At the DFT (PBEsol) level, a Vac_Ba× center (site 2 of 2) in trigonal Ba3Ru2NiO9 (space group P-3m1, no. 164) (30-atom supercell) (remark: not the ground state; doubtful: the moment doesn't fit the electron count, so bands are partly filled on this k-mesh) shows an electronic DOS in a window of about ±0.4 eV centered on the Fermi energy of 0.559 states/eV per atom, a spin polarization near E_F of -13.97 %, a cell spin magnetic moment of 5.551 μB and a largest atomic spin magnetic moment of 1.596 μB.

At the hybrid DFT (HSE06) level, Ag substituting for Cu in ScCu4In (space group F-43m) (1 in 16) shows an electronic DOS in a window of about ±0.4 eV centered on the Fermi energy of 0.195 states/eV per atom.

At the DFT (PBEsol) level, monoclinic BaSrCoGe (space group Pm, no. 6) (2:2 superlattice) shows an electronic DOS in a window of about ±0.4 eV centered on the Fermi energy of 1.059 states/eV per atom.

According to rMS-RPBEl, TaNbN2 (space group P-62m) has an electronic DOS in a window of about ±0.4 eV centered on the Fermi energy of 0.088 states/eV per atom.

According to DFT (r2SCAN), Y2OsNiSi4 (space group Pm) has an electronic DOS in a window of about ±0.4 eV centered on the Fermi energy of 0.435 states/eV per atom.

According to DFT (PBEsol), Al2B5N6P (space group R3m) has an electronic DOS in a window of about ±0.4 eV centered on the Fermi energy of 0.046 states/eV per atom.

According to BLYP, a La_Sr center in cubic Sr2TiAlO6 (space group Fm-3m, no. 225) (substituted fraction x = 1/8) has an electronic DOS in a window of about ±0.4 eV centered on the Fermi energy of 0.407 states/eV per atom.

According to hybrid DFT (HSE06), a Vac_La× center (12-fold site) in tetragonal La5Pd2Au (space group I4/mcm, no. 140) (32-atom supercell) has an electronic DOS in a window of about ±0.4 eV centered on the Fermi energy of 0.903 states/eV per atom.

According to WC, a Hf_Mo center (site 2 of 2) in tetragonal ordered W0.2Mo0.8Rh (space group P4/mmm, no. 123) (25% Hf-doped) has an electronic DOS in a window of about ±0.4 eV centered on the Fermi energy of 0.708 states/eV per atom.

According to MN15-L, trigonal IrRh6Co7 (space group P3m1, no. 156) has an electronic DOS in a window of about ±0.4 eV centered on the Fermi energy of 0.920 states/eV per atom, a spin polarization near E_F of -30.68 % and a largest atomic spin magnetic moment of 2.303 μB.

At the SCAN+rVV10 level, a Va_Ti× center (13-fold site) in hexagonal Ti6VSb2 (space group P-62m, no. 189) (27-atom supercell) shows an electronic DOS in a window of about ±0.4 eV centered on the Fermi energy of 0.998 states/eV per atom.

At the r²SCAN+rVV10 level, a Vac_Ni× center in trigonal nickel selenide (space group P-3m1, no. 164) (36-atom supercell) shows an electronic DOS in a window of about ±0.4 eV centered on the Fermi energy of 0.843 states/eV per atom.

According to DFT (PBEsol), a C_i× center in monoclinic Ti5Te8 (space group C2/m, no. 12) (26-atom supercell) has an electronic DOS in a window of about ±0.4 eV centered on the Fermi energy of 0.666 states/eV per atom.

At the SCAN+rVV10 level, a Hf_Y center (8-fold site) in hexagonal Y10Ga3As3 (space group P-62m, no. 189) (10% Hf-doped) shows an electronic DOS in a window of about ±0.4 eV centered on the Fermi energy of 0.669 states/eV per atom.

At the r²SCAN+SOC level, an Al_Cu× center in orthorhombic Ag2CuAl2 (space group Imm2, no. 44) (35-atom supercell) shows an electronic DOS in a window of about ±0.4 eV centered on the Fermi energy of 0.287 states/eV per atom.

At the DFT (r2SCAN) level, a Vac_Sc× center in tetragonal Sc2FeAl4Si2 (space group I4/mmm, no. 139) (36-atom supercell) shows an electronic DOS in a window of about ±0.4 eV centered on the Fermi energy of 0.432 states/eV per atom.

According to DFT (r2SCAN), an Ag_Ge center in L12 Ni3Ge (space group Pm-3m, no. 221) (substituted fraction x = 1/8) has an electronic DOS in a window of about ±0.4 eV centered on the Fermi energy of 0.689 states/eV per atom, a spin polarization near E_F of -31.97 %, a cell spin magnetic moment of 4.141 μB and a largest atomic spin magnetic moment of 0.200 μB.

At the DFT (PBEsol) level, tetragonal BaIrRhSi2 (space group I-4m2, no. 119) shows an electronic DOS in a window of about ±0.4 eV centered on the Fermi energy of 0.316 states/eV per atom.

At the GFN1-xTB (tight binding) level, Magnéli phase Ti9O17 ((010) plane strained biaxially by +2%) shows an electronic DOS in a window of about ±0.4 eV centered on the Fermi energy of 0.915 states/eV per atom, an E(ε) − E(0) of 5.934 meV atom⁻¹ and a direction-averaged in-plane stress σ_ip (positive for tension) of 4.760 GPa.

According to HSE12s, BaZn3Ga (space group I4mm) has an electronic DOS in a window of about ±0.4 eV centered on the Fermi energy of 0.488 states/eV per atom.

At the DFT (PBEsol) level, tetragonal Rh3Pt3Au2Zn4 (space group I4/mmm, no. 139) shows an electronic DOS in a window of about ±0.4 eV centered on the Fermi energy of 0.719 states/eV per atom, a modulus of rigidity (Hill average) of 58.25 GPa, a Hill-averaged Young's modulus of 159.8 GPa, a highest zone-center phonon frequency of the computed cell of 245.9 cm^-1, a mixing energy relative to Pt3AuZn2 and Rh3AuZn2 in the P4/mmm structure of -10.96 meV atom⁻¹ and a VRH Poisson's ratio of 0.372.

According to WC, L21 NbCo2Al has an electronic DOS in a window of about ±0.4 eV centered on the Fermi energy of 0.481 states/eV per atom, a spin polarization near E_F of 23.59 %, a largest atomic spin magnetic moment of 0.987 μB, a magnetocrystalline anisotropy energy E_MCA (positive favors an easy axis) of 0.000 meV atom⁻¹, a volumetric magnetocrystalline anisotropy K_mc (positive for easy axis, negative for easy plane) of 0.000 MJ/m³ and an orbital magnetic moment of the most magnetic element of 0.038 μB. Experiment gives it an ordered moment of 0.67 μB (for Co).

At the AM05 level, orthorhombic V2Pd2GeSi (space group Pmc21, no. 26) (in the Ta2Pd2GeSi lattice) shows an electronic DOS in a window of about ±0.4 eV centered on the Fermi energy of 0.989 states/eV per atom, a spin polarization near E_F of 34.95 % and a largest atomic spin magnetic moment of 0.905 μB.

According to HSE12, orthorhombic Hf3Co (space group Cmcm, no. 63) has an electronic DOS in a window of about ±0.4 eV centered on the Fermi energy of 0.766 states/eV per atom.